First-principles data

[r2SCAN with independent particles and HSE06's gap, where absorption reaches 1 per μm] CsLiSO4 [P63], gap: HSE06, wavelength: 589, thickness: 500: photon energy at which absorption reaches 1 per μm = 8.46 eV
[HSE06 hybrid DFT] rock-salt LaAs [Fm-3m]: volume = 29.5 Å³ per atom; vs expt.: volume 29.09 Å³/atom (diffraction)
[r2SCAN meta-GGA] Zr6TiFe14Co8 [Fm-3m]: density = 7.70 g/cm³, energy above competing phases = 57 meV/atom, cohesive energy = 5.07 eV/atom, states at Fermi level = 1.02 per eV per atom
[r2SCAN meta-GGA] BaPt2Zn2 [I4/mmm]: phonon-limited resistivity at 300 K along the best direction in r2SCAN = 16.02 μΩ cm, ratio of the highest to the lowest resistivity by direction in r2SCAN = 1.23, phonon-limited resistivity at 77 K by Ziman's formula in r2SCAN = 3.47 μΩ cm, rise of the phonon-limited resistivity with temperature at 300 K in r2SCAN = 0.346 % per K, Drude lifetime of the electrons at 300 K in r2SCAN = 15.5 fs, plasma energy in r2SCAN = 4.29 eV
[learned potential, on a structure that it relaxed and DFT didn't] PrCo2Ga5 [Immm], (100) surface: adsorption energy of C by a learned potential, on a structure that it relaxed and DFT didn't = 2.08 eV, adsorption energy of CH3 by a learned potential, on a structure that it relaxed and DFT didn't = 0.47 eV, adsorption energy of C less that of CH3 by a learned potential, on a structure that it relaxed and DFT didn't = 1.61 eV
[DFT-LDA] SrAlSiH [P3m1]: volume = 17.9 Å³ per atom
[DFT (PBE)] ordered In0.5Al0.5N [P3m1], -0.8% isotropic strain within the (0001) plane: volume = 13.1 Å³ per atom
[DFT (PBEsol)] LaRu4Sb12 [Im-3]: calculated band gap = 0.00 eV; vs expt.: band gap 0 eV (filled skutterudite, a metal, no gap)
[r2SCAN meta-GGA] antiferrodistortive SrTiO3: formation energy = -3.45 eV per atom; vs expt.: SrTiO3 (Pm-3m): formation enthalpy -1680.7 kJ/mol (298 K)
[r2SCAN meta-GGA] double perovskite Ca2ScNbO6: calculated least direct gap = 3.83 eV
[r2SCAN meta-GGA] CaCu4Zn2 [I4/mmm]: density = 6.90 g/cm³, energy above competing phases = 47 meV/atom, cohesive energy = 3.07 eV/atom, states at Fermi level = 0.35 per eV per atom
[r2SCAN] beryllium-doped GaSe with a dopant concentration of 10^18.5 cm⁻³, grown at 900 °C and anion share 0.7: log10 of the holes per cm³ = 17.44, acceptor level = 0.178 eV, log10 of the solubility per cm³ = 18.32, supersaturation = 0.0694 eV